{"formula": "Ni3Bi/amorphous hafnium oxide gate stack", "xc": "r²SCAN", "remark": "a learned potential made the glass", "work function of the parted electrode [eV]": 4.03, "unrelaxed work of separation [J/m²]": 0.346}
{"formula": "Hf3 Sc1", "sg": "P63/mmc", "xc": "r²SCAN", "absorption of a small sphere in water (400 to 700 nm) [μm²/μm³]": 12, "absorption of a small sphere in water (700 to 1350 nm) [μm²/μm³]": 5.3}
{"formula": "Ir6 Ti5 Zr1", "sg": "Immm", "xc": "r²SCAN", "plasma frequency [eV]": 3.50, "rms Fermi velocity [×10⁵ m/s]": 3.35, "resistivity times mean free path [×10⁻¹⁶ Ω m²]": 15.6, "lowest plasma frequency [eV]": 3.31, "highest plasma frequency [eV]": 3.67, "resistivity times mean free path along best axis [×10⁻¹⁶ Ω m²]": 12.1}
{"formula": "α-copper(II) orthovanadate", "sg": "P-1", "case": "tantalum substituting for vanadium (Ta_V), 1 out of 4", "xc": "GW (G0W0@r2SCAN)", "calculated widest gap near the Fermi level [eV]": 2.652, "calculated gap between filled and empty levels [eV]": 2.652, "lab value": "undoped Cu3V2O8 (P-1): band gap = 2.18 eV (powder, diffuse reflectance)"}
{"formula": "Ag32 Rh1 Sc31", "sg": "Im-3m", "xc": "r²SCAN", "density [g/cm³]": 6.51, "energy above competing phases [meV/atom]": 30, "cohesive energy [eV/atom]": 3.73, "states at Fermi level [per eV per atom]": 0.72}
{"formula": "Ca2 F7 Sc1", "sg": "P21/c", "xc": "r²SCAN", "elastic constant (C46) [GPa]": 1.7}
{"formula": "Al1 Na3 S3", "sg": "P21/c", "case": "(10-2) face, Na termination above Na, from the bulk band edges", "xc": "r²SCAN", "surface ionization energy [eV]": 4.7}
{"formula": "rubidium disulfide (Rb2S2)", "sg": "P-62m", "xc": "r2SCAN+rVV10 and r2SCAN", "electron Frohlich coupling": 2.96, "electron polaron binding [meV]": 66, "electron polaron mass [m_e]": 1.2, "hole Frohlich coupling": 6.45, "mean longitudinal polar phonon [meV]": 21}
{"formula": "zircon-type dysprosium vanadate", "case": "structure from r2SCAN relaxation", "xc": "RPA", "bulk modulus [GPa]": 144, "lab value": "bulk modulus = 140 GPa (from the elastic constants)"}
{"formula": "Al3 As4 Ga1 In2 Sb2", "sg": "P1", "xc": "PET-OMAD-S (machine-learned potential)", "volume [Å³ per atom]": 26}
{"formula": "Gd3 N1 Se3", "sg": "Pnma", "xc": "r²SCAN", "energy above hull [meV/atom]": 0.0, "cohesive energy [eV/atom]": 5.58, "density [g/cm³]": 7.17}
{"formula": "Ni3AuAl2", "sg": "P4/mmm", "xc": "r²SCAN", "unscreened plasma energy of free electrons [eV]": 5.81, "least unscreened plasma energy over polarisations [eV]": 5.35, "lowest plasmon [eV]": 15.14, "plasmonic quality −ε1/ε2 at 633 nm": 0.47, "sunlight absorbed by an opaque piece [%]": 36, "daylight through a 10 nm film [%]": 33}
{"formula": "Rb2PuZrSe4", "sg": "P2/m", "xc": "r2SCAN+rVV10", "states at Fermi level with spin-orbit coupling [per eV per atom]": 0.42}
{"formula": "Cs2ScF5", "sg": "P4/mmm", "xc": "r2SCAN + SOC", "valence spin splitting [meV]": 0.00, "valence spin splitting coefficient α [eV Å]": 0.00, "conduction spin splitting [meV]": 0.00, "conduction spin splitting coefficient α [eV Å]": 0.00}
{"formula": "Cr2FeB2", "sg": "P4/mbm", "xc": "r²SCAN", "electrons per atom (filled shells, Cr 3d)": 5.2, "band centre from the Fermi level (filled shells, Cr 3d) [eV]": -2.84, "electrons per atom (filled shells, Fe 3d)": 6.6, "band centre from the Fermi level (filled shells, Fe 3d) [eV]": -3.29, "electrons per atom (filled shells, B 2p)": 2.6, "band centre from the Fermi level (filled shells, B 2p) [eV]": -4.90}
{"formula": "Ag2 Ga1 Se4 Te1", "sg": "P1", "xc": "r2SCAN+rVV10", "absorption of a small sphere in water (400 to 700 nm) [μm²/μm³]": 10, "absorption of a small sphere in water (700 to 1350 nm) [μm²/μm³]": 5.4}
{"formula": "Na1 P1 Zn1", "sg": "P4/nmm", "xc": "r²SCAN", "quadrupole coupling size (Zn) [MHz]": 2.04, "highest NQR line (Zn) [MHz]": 0.612, "field gradient Vzz (P) [×10²¹ V/m²]": 0.062, "field gradient's asymmetry (P)": 0.00}
{"formula": "Ca1 H6 Mg2", "sg": "P4/mmm", "xc": "HSE06+BSE", "refractive index at 589 nm with excitons": 2.109}
{"formula": "C18H12MnN2O4", "sg": "P-1", "xc": "r2SCAN+rVV10", "hole mass (at 22° from [110]) [m_e]": 38}
{"formula": "Ag1 Ga1 La4", "sg": "P4/mcc", "xc": "r²SCAN", "width of hyperbolic range [eV]": 0.00, "mean interband ε2 from 800 to 2500 nm": 57}
{"formula": "Ag1 Ca2 Co3", "sg": "R-3m", "xc": "HSE06", "remark": "doubtful", "volume [Å³ per atom]": 19}
{"formula": "6R-CaGe2", "sg": "R-3m", "xc": "r²SCAN", "bulk modulus [GPa]": 57}
{"formula": "Ca3In2Ga4", "sg": "C2/m", "xc": "r²SCAN", "resistivity times mean free path along worst axis [×10⁻¹⁶ Ω m²]": 41.3}
{"formula": "Cl", "sg": "Cmce", "xc": "LDA", "remark": "doubtful", "hole mass (harmonic mean over directions) [m_e]": 8.775}